[r²SCAN] tetragonal NdRh2B2C (I4/mmm, No. 139): imaginary dielectric function ε2 (interband only) at 3 eV = 15, imaginary dielectric function ε2 (interband only) at 5 eV = 7.3
[HISS] CaRu2P2 (I4/mmm): theoretical bandgap = 0.00 eV
[HSE] spinel Cd2GeO4: theoretical bandgap = 2.33 eV; vs observed: Cd2GeO4 (Pnma): optical gap 3.15 eV (taken as an indirect transition, at an unstated temperature, from photoelectrolysis spectra)
[r²SCAN] Y2Ni9Ga (Cmmm): mean atomic volume = 13.5 A^3/atom
[r²SCAN] orthorhombic MnRu6Ga5 (Cmmm, No. 65): mean atomic volume = 13.4 A^3/atom
[GGA-PBEsol] orthorhombic CuGe2As3 (Imm2, No. 44): B0 = 72 GPa
[HSE] 4H-SiC (P63mc, No. 186), complex formed by Ti at the Si position and N at the C position (remark: shallow levels aren't counted): highest charge state in which the defect is stable = 1 e, lowest stable charge state q_min = 0 e
[HSE] KBrF (I4/mmm): E_form = -1.89 eV per atom